When orthorhombic intermetallic VRh (Cmmm) is calculated with r2SCAN meta-GGA, the atomic volume is 13.6 Å³ per atom. In the lab, VRh (P4/mmm) shows a volume of 13.58 Å³/atom (diffraction).